DFT results

crystal; symmetry; functional; result; measured
CuIn₂S₄; #74; HSE; "size of the largest magnetic moment inside any copper atomic sphere 0.51 Bohr magnetons; size of the largest magnetic moment inside any sulfur atomic sphere 0.14 Bohr magnetons"; -
KLiAgF6; C2; HSE; "size of the largest magnetic moment inside any silver atomic sphere 0.38 Bohr magnetons; size of the largest magnetic moment inside any fluorine atomic sphere 0.23 Bohr magnetons"; -
Ba6Ir5O16; Cmce; HSE; "size of the largest magnetic moment inside any iridium atomic sphere 0.43 Bohr magnetons; size of the largest magnetic moment inside any oxygen atomic sphere 0.14 Bohr magnetons"; -
Sr₂ZnScO₅; #36; HSE; size of the largest magnetic moment inside any oxygen atomic sphere 0.42 Bohr magnetons; -
PtIrO₄; #65; HSE; "size of the largest magnetic moment inside any iridium atomic sphere 0.46 Bohr magnetons; size of the largest magnetic moment inside any oxygen atomic sphere 0.11 Bohr magnetons"; -
Ca₂CuF₈; #12; HSE; "size of the largest magnetic moment inside any copper atomic sphere 0.61 Bohr magnetons; size of the largest magnetic moment inside any fluorine atomic sphere 0.12 Bohr magnetons"; -
CsBe₂VF₈; #148; HSE; size of the largest magnetic moment inside any vanadium atomic sphere 1.56 Bohr magnetons; -
Cu₃NiO(PO₄)₂; #14; HSE; "size of the largest magnetic moment inside any nickel atomic sphere 1.74 Bohr magnetons; size of the largest magnetic moment inside any copper atomic sphere 0.76 Bohr magnetons; size of the largest magnetic moment inside any oxygen atomic sphere 0.14 Bohr magnetons"; -
Sr2CoO2Br2; I4/mmm; HSE; size of the largest magnetic moment inside any cobalt atomic sphere 2.52 Bohr magnetons; -
V₂S₉; #15; HSE; size of the largest magnetic moment inside any vanadium atomic sphere 0.97 Bohr magnetons; -
PbCrSn₂Cl₈; #2; HSE; size of the largest magnetic moment inside any chromium atomic sphere 3.47 Bohr magnetons; -
Ca₂MnHfO₆; #14; HSE; size of the largest magnetic moment inside any manganese atomic sphere 2.62 Bohr magnetons; -
PtInF₆; #12; HSE; size of the largest magnetic moment inside any platinum atomic sphere 0.57 Bohr magnetons; -
TiO; P-62m; HSE; size of the largest magnetic moment inside any titanium atomic sphere 0.30 Bohr magnetons; -
Sr2V3O8(OH); P21/m; HSE; size of the largest magnetic moment inside any vanadium atomic sphere 1.52 Bohr magnetons; -
RaAgF₄; #140; HSE; size of the largest magnetic moment inside any silver atomic sphere 0.61 Bohr magnetons; -
SrMnSi₄O₁₀; #130; HSE; size of the largest magnetic moment inside any manganese atomic sphere 4.13 Bohr magnetons; -
Mn₆O₇F₅; #5; HSE; size of the largest magnetic moment inside any manganese atomic sphere 3.35 Bohr magnetons; -
Mg₃₀ZnNiO₃₂; #123; HSE; size of the largest magnetic moment inside any nickel atomic sphere 1.71 Bohr magnetons; -
Ba₂CoTiO₆; #12; HSE; "size of the largest magnetic moment inside any cobalt atomic sphere 3.08 Bohr magnetons; size of the largest magnetic moment inside any oxygen atomic sphere 0.16 Bohr magnetons"; -
CaFeO3; P-1; HSE; size of the largest magnetic moment inside any iron atomic sphere 3.22 Bohr magnetons; CaFeO3 (Pnma): ordered moment 3.5 μB (for Fe, the larger of two Fe moments, in a spiral model, at 15 K, by neutron diffraction, on a powder)
Na2AgTiF8; Cmmm; HSE; "size of the largest magnetic moment inside any silver atomic sphere 0.57 Bohr magnetons; size of the largest magnetic moment inside any fluorine atomic sphere 0.12 Bohr magnetons"; -
Rb₂FeCl₄; #139; HSE; size of the largest magnetic moment inside any iron atomic sphere 3.59 Bohr magnetons; -
KBa2V2F11; C2/m; HSE; size of the largest magnetic moment inside any vanadium atomic sphere 1.52 Bohr magnetons; -